First-principles data

Formula, Symmetry, Case, experiment, Theory, Remark, Result
tetragonal AgCuAl2Te4, "I-4, No. 82", "S-for-Te substitution, 1/16 substitution", -, SOGGA, doubtful: it includes the strain energy of another functional's geometry, substitution energy E_sub -0.70 eV
triclinic Na2B2O4(OH)4·6H2O, "P-1, No. 2", -, "highest zone-centre phonon = 3590 cm⁻¹ (powder, Raman and infrared spectroscopy)", r2SCAN+rVV10, without LO-TO splitting, ω_max(Γ) 3722 cm-1
tetragonal Ba2Cu2CoO2S2, "I4/mmm, No. 139", -, -, HSE06, -, calculated E_gap 2.36 eV
D024 ZrPd3, P63/mmc, -, -, r2SCAN, -, average net Bader charge per Zr atom 1.82 e; average net Bader charge per Pd atom -0.61 e
film of K(110) [Im-3m] on FeCo(110) [Pm-3m], -, -, -, r2SCAN+rVV10, -, work per unit area to separate the interface into two free surfaces 1.18 J/m2; shortest interfacial contact distance 3.08 Å; work function difference (film minus the substrate) -2.58 eV
trigonal ordered Ge0.75Si0.25O2, "P3221, No. 154", F interstitial, -, "r2SCAN, against HSE06's band edges", -, donor ionisation energy (E_C − E_D) 4.42 eV; acceptor energy level E_A measured from the top of the valence band 2.12 eV; deepest defect level measured from the nearest band edge 2.12 eV
monoclinic SrYAgS3, "C2/m, No. 12", -, -, r2SCAN + SOC, -, intrinsic Seebeck coefficient at 600 K -212 μV/K; intrinsic Seebeck coefficient at 900 K -186 μV/K
orthorhombic NbSi, "Pnma, No. 62", -, -, r2SCAN, -, real part of the dielectric function at 633 nm -1.3; dielectric loss factor ε″ at 633 nm wavelength 21
film of MgO(100) [Fm-3m] on TiO2(100) [P42/mnm], -, -, -, r2SCAN+rVV10, -, reversible work per unit area to separate the interface into two free surfaces 0.93 J/m2; shortest interfacial contact distance 1.98 Å; potential step due to the interface dipole -2.55 eV
orthorhombic Y2PdSe, "Cmcm, No. 63", -, -, r2SCAN+rVV10, -, bulk modulus 88 GPa
monoclinic Te3Se4, "C2/m, No. 12", -, -, HSE06, -, calculated E_gap 0.00 eV
triclinic Ge16PF31, "P1, No. 1", -, -, r2SCAN+D4, -, mean atomic volume 16.0 Å³ per atom
tetragonal Mn(BH4)2, "P-4n2, No. 118", -, -, r2SCAN, -, first-order pressure coefficient of the electronic gap -101 meV/GPa; calculated band gap volume deformation potential 3.16 eV; calculated dE_g^dir/d ln V 2.68 eV; log-log slope of magnetic moment versus volume 0.09; bulk modulus of elasticity 31.3 GPa
amorphous As39Te61, -, -, -, r2SCAN+D3, a learned potential made the glass, calculated electronic band gap ignoring tail states 0.951 eV
hexagonal Hf6CuGa2, "P-62m, No. 189", -, -, MS2, doubtful: it includes the strain energy of another functional's geometry, E_form -0.31 eV atom⁻¹
Tl7Ca2Cd12Te9F17, P-4m2, -, -, r2SCAN+rVV10, -, theoretical density 6.49 g/cm^3; decomposition energy (negative if stable) 38 meV/atom; cohesive energy 3.32 eV atom⁻¹